Simulation summary

monoclinic HfO2 (P21/c), Lu on Hf's site next to Zr on Hf's site; PBE0; transition level above valence band (+1/0) 0.62 eV; transition level above valence band (0/-1) 0.85 eV
MgTiCoNi (F-43m); r2SCAN; interband ε2 (3 eV) 20; interband ε2 (5 eV) 5.5
Mg4Pt3Au (R-3m); r2SCAN; computed band gap 0.00 eV
LaZn3N3 (P63/mmc), copper replacing zinc (4-fold site), 1/18 substitution; PBEsol; substitution energy 1.47 eV
Nb3Si2 (P4/mbm); r2SCAN (remark: without LO-TO splitting); highest zone-center phonon 472 cm-1
Tl2Hg3Te4 (C2/c), lattice parameters and atomic positions from r2SCAN+rVV10; mBJ; computed least direct gap 1.14 eV [experimental value: optical gap = 0.9 eV (at an unstated temperature)]
La3GeN2 (I4/mmm); PET-OMat-S (machine-learned potential); formation energy -1.06 eV/atom
Gd8Rh5C12 (C2/m); r2SCAN; mean Bader basin volume (Gd) 16.1 Å³; mean Bader basin volume (Rh) 20.5 Å³; mean Bader basin volume (C) 12.1 Å³
La3Cu2Zn2Si4 (Immm); r2SCAN; elastic constant (C11) 184 GPa; elastic constant (C12) 44.5 GPa; elastic constant (C13) 58.2 GPa; elastic constant (C22) 142 GPa; elastic constant (C23) 62.7 GPa; elastic constant (C33) 166 GPa
α-HgS; PET-OMat-S+D3(BJ) (machine-learned potential) (remark: doubtful); mean lattice thermal conductivity at 300 K 1.015 W/(m K); lattice thermal conductivity across the c axis at 300 K 0.890 W/(m K); lattice thermal conductivity along the c axis at 300 K 1.265 W/(m K); mean lattice thermal conductivity at 300 K with a single isotope of each element 1.018 W/(m K)
Ti2Ir5GaB2 (P4/mbm); r2SCAN; quadrupole coupling size (Ga) 11.3 MHz; highest NQR line (Ga) 5.64 MHz; field gradient Vzz (B) -0.43 ×10²¹ V/m²; field gradient's asymmetry (B) 0.53; quadrupole coupling size (B) 0.424 MHz; highest NQR line (B) 0.222 MHz
V2Ru5Ir (Amm2); r2SCAN; states at Fermi level with spin-orbit coupling 1.07 per eV per atom; cohesive energy with spin-orbit coupling 5.98 eV/atom